Measured properties

Ce5Sn3 (I4/mcm, Z = 4, diffraction) by measurement -> unit cell volume 981.8 Å³
B11H6NO18 (C2/c, 144 atoms per cell, 296 K, diffraction) by measurement -> unit cell volume 1491 Å³
TaSe2 (P63/mmc, Z = 4, diffraction) by measurement -> unit cell volume 260 Å³
N2H6Cl2 (Pa-3, 40 atoms per cell) by measurement -> unit cell volume 487.4 Å³